DFT results

orthorhombic CaF2, copper interstitial (Cu_{i}) by r2SCAN with HSE06 band edges (remark: further charges may be stable) -> no-phonon line energy for electron trapping by the defect in charge state +2 6.49 eV, relaxation energy for electron capture in charge state +2 1.96 eV, average phonon energy for electron capture in charge state +2 57 meV, lower bound to the Huang-Rhys S factor for electron capture at a centre in charge state +2 34.6, classical activation energy for non-radiative electron capture by a centre of charge +2 2.63 eV, luminescence band maximum for radiative capture of an electron by the defect with charge +2 4.54 eV
Be3K2Se4 (P2/c) by DFT-r2SCAN -> average Bader volume per K atom 20.9 Å^3, average Bader volume per Be atom 2.4 Å^3, average Bader volume per Se atom 36.8 Å^3
Zr6BiSb (Pm-3), As substituting for Bi, 1 in 4 by PET-OMat-S (machine-learned potential) -> ΔE_sub -0.94 eV
AgZn8 (C2/m) by DFT-r2SCAN -> L* 89, CIELAB red-green coordinate a* 1, CIE 1976 b* coordinate -4, metric chroma C*_ab 4
LaMg4Pt2 (P4_2/mnm) by DFT-r2SCAN -> shortest Mg–Pt bond length 2.72 Å, shortest La–Pt bond length 3.10 Å
HfPt2Se5Te (P3m1), +1.5% biaxial strain in the (0001) plane, other dimensions held by rVV10 -> DOS near E_F (about ±0.2 eV) 0.183 states/eV per atom, E_strained − E_unstrained 5.425 meV/atom, average in-plane stress (tensile positive) 2.299 GPa
Ba2Cu3GdO6 (P4/mmm) by r2SCAN+U -> lowest zone-centre optical mode frequency 52 cm-1
FeIrO6Sn (P-31c) by r2SCAN+U -> Bader partial charge averaged over Fe sites 1.98 e, Bader partial charge averaged over Sn sites 2.55 e, Bader partial charge averaged over Ir sites 2.03 e, Bader partial charge averaged over O sites -1.10 e
InNSr2 (Cmcm) by r2SCAN+rVV10 -> bulk modulus B_0 41 GPa
CeCsSe4Si (P2_12_12_1) by r2SCAN+rVV10 -> pressure coefficient of the band gap dE_g/dP -6.3 meV/GPa, calculated volume deformation potential of the band gap a_V 0.14 eV, calculated logarithmic volume derivative of the minimum direct bandgap 0.14 eV, logarithmic derivative of the magnetic moment with respect to volume 0.07, bulk modulus 21.5 GPa
AgBiCl6Tl (C2) by r2SCAN+rVV10 -> electron band mass 5.00 mₑ
C3H5NS2 (P-1), at 6 GPa by rVV10 -> atomic volume 9.0 Å^3/atom [expt.: C3H5NS2 (P-1) at ambient pressure: volume 11.34 Å³/atom (120 K, diffraction)]
As2TeSe2 (R-3m) by HSE06+SOC -> undoped electrical conductivity over relaxation time along the a axis at 300 K 0.00024 ×10¹⁸ per Ω m s, undoped electrical conductivity over relaxation time along the a axis at 600 K 0.10 ×10¹⁸ per Ω m s, undoped electrical conductivity over relaxation time along the a axis at 900 K 0.99 ×10¹⁸ per Ω m s, c-axis electrical conductivity per relaxation time σ/τ of the undoped material at 300 K 0.00015 ×10¹⁸ per Ω m s, c-axis electrical conductivity per relaxation time σ/τ of the undoped material at 600 K 0.057 ×10¹⁸ per Ω m s, c-axis electrical conductivity per relaxation time σ/τ of the undoped material at 900 K 0.53 ×10¹⁸ per Ω m s
Ba4F17La3 (P1), hydrogen interstitial (H_{i}), in the growth that favours it most by r2SCAN with HSE06 band edges (remark: further charges may be stable) -> defect formation energy at the valence band maximum (q = +1) -2.65 eV, defect formation energy at the valence band maximum (q = -1) 6.79 eV
KSSeTa (P6_3mc) by an independent-particle absorption spectrum (r2SCAN+rVV10, shifted to HSE06's gap) -> calculated absorption onset offset E_onset − E_g 0.51 eV, 589 nm birefringence 0.494, refractive index at a wavelength of 589 nm 4.10
calcite-type BGaO3, holes by r2SCAN+SOC -> thermoelectric power (TEP) at 300 K with doping of 1e+18 per cubic centimetre 798 μV/K, thermoelectric power (TEP) at 300 K with doping of 1e+19 per cubic centimetre 600 μV/K, thermoelectric power (TEP) at 300 K with doping of 1e+20 per cubic centimetre 403 μV/K, thermoelectric power (TEP) at 300 K with doping of 1e+21 per cubic centimetre 214 μV/K
CsKSr2Mg8Al6Si2N16 (P2/m) by DFT-r2SCAN -> bulk modulus B_0 122 GPa
4H-SiC/amorphous La0.6Ba0.4O1.3 interface by r2SCAN with hybrid band edges (remark: a learned potential made the glass) -> valence band discontinuity (barrier for holes) 1.771 eV
F4GeMg (C2), at 300 K by r2SCAN+rVV10 -> cubic-to-harmonic force ratio in percent at classical thermal displacements 20, percent 4-phonon contribution to τ⁻¹ of heat-carrying phonons 16, percentage of κ_lat carried by phonon coherences 20
MnPdO4 (P21/c) by r2SCAN+U -> formation energy per atom -1.17 eV/atom
Cd2AuGaTe4 (I-42m), temperature: 600, bands: hse06, carriers: holes, doping: 19 by strained cells' levels (r2SCAN, without spin-orbit coupling) -> deformation potential constant for holes 2.3 eV
β-La2WO6 (P212121), C on O's site, site 4a at 0.17 0.3 0.25, in the growth that favours it most by r2SCAN with HSE06 band edges (remark: further charges may be stable) -> defect formation energy at the valence band maximum (q = +4) -8.07 eV, defect formation energy at the valence band maximum (q = +3) -4.93 eV, defect formation energy at the valence band maximum (q = +2) -2.10 eV, defect formation energy at the valence band maximum (q = +1) 1.14 eV, defect formation energy at the valence band maximum (q = 0) 4.54 eV, defect formation energy at the valence band maximum (q = -1) 7.26 eV
ordered ZnTe0.5Se0.5 (Cm), selenium-site vacancy (VSe), site 2a at 0.93 0 0.29 by r2SCAN+rVV10 with HSE06 band edges -> E_ZPL (hole capture, initial charge +1) 1.30 eV, mean phonon energy E_ph for capture of a hole by the +1 charge state 12 meV, classical energy barrier for hole capture by multiphonon emission at charge +1 0.02 eV
AlAm3NiS7 (P6_3) by DFT-r2SCAN -> depth of the other spin channel's band edge below the valence band maximum 0.41 eV, absolute difference between majority- and minority-spin CBM energies 0.92 eV